{"compound": "C7H5IO2", "space_group": "P21, no. 4", "method": "r²SCAN+D3(BJ)", "calculated band gap [eV]": 2.41}
{"compound": "PbCo3(CO3)4", "space_group": "R32, no. 155", "method": "HSE06 hybrid DFT", "calculated band gap [eV]": 4.44}
{"compound": "Am2OCl8", "space_group": "Immm, no. 71", "method": "HSE06 hybrid DFT", "calculated band gap [eV]": 0.86}
{"compound": "NaAs", "space_group": "P21/c, no. 14", "method": "HSE06 hybrid DFT", "calculated band gap [eV]": 1.19}
{"compound": "Li2InNiF8", "space_group": "Cmmm, no. 65", "method": "rev-vdW-DF2", "calculated band gap [eV]": 0.48}
{"compound": "defect chalcopyrite MnGa2S4", "method": "HSE06 hybrid DFT", "calculated band gap [eV]": 3.58, "experiment": "band gap 3.47 eV (single crystal, in the basal plane, spectroscopic ellipsometry)"}
{"compound": "K2OsBr2Cl4", "space_group": "C2/m", "method": "HSE06 hybrid DFT", "calculated band gap [eV]": 1.42}
{"compound": "InAlAsSb", "space_group": "P2221", "method": "HSE06 hybrid DFT", "calculated band gap [eV]": 0.84}